First-principles data

We ran r²SCAN+rVV10 on CrSBr (space group Pmmn) and found that its Curie temperature is 172 K, its mean field temperature is 330 K, its Curie Weiss temperature is 330 K and its magnon bandwidth is 81 meV. As measured, it has a highest magnon energy of 45 meV (roughly, by inelastic neutron scattering, on single crystals). As measured, CrSBr (Pmmn) has a Curie temperature of 145.8 K (exfoliated monolayer, second harmonic generation).

When Mn2HfS4 (space group P4122) is calculated with r²SCAN, the Curie temperature is 186 K, the mean field temperature is 304 K, the Curie Weiss temperature is -439 K and the magnon bandwidth is 35 meV.

We ran r²SCAN+U on Mn3TiO8 (space group P63mc) and found that its Curie temperature is 47 K, its mean field temperature is 115 K, its Curie Weiss temperature is 115 K, its magnon bandwidth is 34 meV, its spin wave stiffness is 15 meV Å² and its exchange stiffness is 0.44 pJ/m.

When BiNiTeO6 (space group P-31c) is calculated with r²SCAN, the Curie temperature is 205 K, the mean field temperature is 241 K, the Curie Weiss temperature is 241 K and the magnon bandwidth is 185 meV.

When K2MnW3O12 (space group R-3m) is calculated with r²SCAN+U, the Curie temperature is 9.8 K, the mean field temperature is 14 K, the Curie Weiss temperature is 14 K, the magnon bandwidth is 4.9 meV, the spin wave stiffness is 16 meV Å² and the exchange stiffness is 0.07 pJ/m.

We ran r²SCAN on Sc4FeSb (space group C2/c) and found that its Curie temperature is 277 K, its mean field temperature is 571 K, its Curie Weiss temperature is 571 K and its magnon bandwidth is 236 meV.

When Y2CoGe (space group Amm2) is calculated with r²SCAN, the Curie temperature is 366 K, the mean field temperature is 537 K, the Curie Weiss temperature is 537 K and the magnon bandwidth is 563 meV.

When Pd5Au (space group C2/m) is calculated with r²SCAN, the Curie temperature is 268 K, the mean field temperature is 322 K, the Curie Weiss temperature is 321 K and the magnon bandwidth is 685 meV.

When MgCo2Mn4O12 (space group C2) is calculated with r²SCAN+U+rVV10, the Curie temperature is 14 K, the mean field temperature is 41 K, the Curie Weiss temperature is 40 K and the magnon bandwidth is 13 meV.

When Fr2KCu2Cl6 (space group C2/m) is calculated with r²SCAN, the Curie temperature is 16 K, the mean field temperature is 35 K, the Curie Weiss temperature is 35 K and the magnon bandwidth is 70 meV.

When Ta5Nb2Fe (space group Pbam) is calculated with r²SCAN, the Curie temperature is 231 K, the mean field temperature is 445 K, the Curie Weiss temperature is 445 K and the magnon bandwidth is 209 meV.

When Ag2MnAuCl8 (space group P-1) is calculated with r²SCAN+U, the Curie temperature is 12 K, the mean field temperature is 17 K, the Curie Weiss temperature is 17 K, the magnon bandwidth is 3.6 meV, the spin wave stiffness is 14 meV Å² and the exchange stiffness is 0.08 pJ/m.

When CdMn2TiO6 (space group R3) is calculated with r²SCAN+U, the Curie temperature is 135 K, the mean field temperature is 234 K, the Curie Weiss temperature is 207 K, the magnon bandwidth is 65 meV, the spin wave stiffness is 47 meV Å² and the exchange stiffness is 1.4 pJ/m.